{"compound": "AuCs4FS", "space_group": "I4mm", "method": "r2SCAN+rVV10", "formation energy per atom [eV/atom]": -1.42}
{"compound": "Sc2Rh5ZnB2", "space_group": "P4/mbm", "method": "r2SCAN", "resistivity ρa at T = 300 K [uOhm cm]": 42, "c-axis resistivity at 300 K [uOhm cm]": 27}
{"compound": "cubic GaN(100) deposited on Bi12SiO20(100)", "method": "r2SCAN+rVV10 with HSE06 band edges", "Ev(film) - Ev(substrate) [eV]": 0.165, "Ec(film) - Ec(substrate) [eV]": -0.201}
{"compound": "VMo2S4", "space_group": "P-1", "system": "Cr substituting for Mo, 1 in 8", "method": "PBEsol", "substitution energy [eV]": 0.26}
{"compound": "O2Sc2Te", "space_group": "I4/mmm", "method": "r2SCAN", "hole effective mass in the ab plane [m₀]": 0.27, "mh* (∥ c) [m₀]": 7.4}
{"compound": "CdTe2Zn", "space_group": "P3m1", "system": "Te-on-Cd antisite", "method": "r2SCAN+rVV10 with HSE06 band edges", "remark": "further charges may be stable", "0–0 transition energy for hole capture starting from charge state -2 [eV]": 1.08, "Franck–Condon relaxation energy on hole trapping by the -2 charge state [eV]": 0.30, "average phonon energy for hole capture in charge state -2 [meV]": 12, "lower bound on the Huang–Rhys factor S for hole capture in charge state -2": 25.7, "classical barrier for nonradiative hole capture in charge state -2 [eV]": 0.50, "emission peak energy for radiative hole capture in charge state -2 [eV]": 0.78}
{"compound": "CaO2 (calcium peroxide)", "space_group": "I4/mmm", "system": "at p = 8 GPa", "experimental value": "CaO2 (tetragonal, I4/mmm) at ambient pressure: refractive index = 1.895 (at 589 nm)", "method": "HSE06+BSE", "ground-state direct-exciton binding energy [eV]": 1.507, "RI at 589 nm (incl. excitons)": 1.908}
{"compound": "K3Na3Nb8O15(PO4)5", "space_group": "R32", "experimental value": "volume = 12.97 Å³/atom (diffraction)", "method": "r2SCAN", "V/N [Å3/atom]": 13.2}
{"compound": "AsRaRbS4", "space_group": "P2_1/m", "method": "r2SCAN+rVV10", "principal EFG component Vzz at the Rb site [×10²¹ V/m²]": -2.67, "EFG asymmetry (Rb)": 0.53, "Rb quadrupolar coupling magnitude [MHz]": 8.63, "highest zero-field quadrupole resonance frequency of the Rb nuclei [MHz]": 4.52, "principal EFG component Vzz at the Ra site [×10²¹ V/m²]": -14.5, "EFG asymmetry (Ra)": 0.11}
{"compound": "Ba5AlMo2O11", "space_group": "Pnma", "method": "r2SCAN+U", "hull distance [meV atom⁻¹]": 13, "ρ [g/cm3]": 5.82}
{"compound": "MgAgGa", "space_group": "P-6m2", "method": "r2SCAN", "ε2 at 0.5 eV excluding the intraband (Drude) term": 56, "ε2 at 0.75 eV excluding the intraband (Drude) term": 46, "ε2 at 1 eV excluding the intraband (Drude) term": 27, "ε2 at 1.25 eV excluding the intraband (Drude) term": 14, "ε2 at 1.5 eV excluding the intraband (Drude) term": 16, "ε2 at 2 eV excluding the intraband (Drude) term": 33}
{"compound": "ZrVP", "space_group": "Pnma", "method": "r2SCAN", "relative increase in electrical resistivity with temperature at 300 K [% per K]": 0.40, "77 K resistivity [uOhm cm]": 3.8, "ρ_wire (8 nm, 300 K, best of three axes) [uOhm cm]": 65, "current-weighted MFP at 300 K [nm]": 5.9, "Drude momentum relaxation time at 300 K [fs]": 15, "κe (Wiedemann–Franz, 300 K) [W/mK]": 17}
{"compound": "Ba4Sb4Ti", "space_group": "P4_2/nmc", "system": "Ti-site Cr", "method": "r2SCAN+rVV10 with HSE06 band edges", "remark": "further charges may be stable", "transition level ε(-/0) measured from the VBM [eV]": 0.60, "transition level ε(-/0) measured down from the CBM [eV]": 0.48, "transition level ε(2-/-) measured from the VBM [eV]": 0.81, "transition level ε(2-/-) measured down from the CBM [eV]": 0.28, "transition level ε(3-/2-) measured from the VBM [eV]": 1.05, "transition level ε(3-/2-) measured down from the CBM [eV]": 0.03}
{"compound": "CaGa2N2", "space_group": "P6_3/mmc", "method": "r2SCAN", "ρ [g/cm3]": 5.23, "signed distance to the hull of all other phases (positive above) [meV atom⁻¹]": 9, "atomisation energy per atom [eV/atom]": 4.24}
{"compound": "LaAc2V2N6", "space_group": "I4/mmm", "method": "r2SCAN", "E_surf for the lowest-energy termination of the most easily formed face [J m⁻²]": 0.63, "Φ (lowest-energy face, lowest-energy termination) [eV]": 1.24}
{"compound": "Sc6RuZn3", "space_group": "P21/m", "method": "r2SCAN", "density of states at the Fermi level [per eV per atom]": 0.41}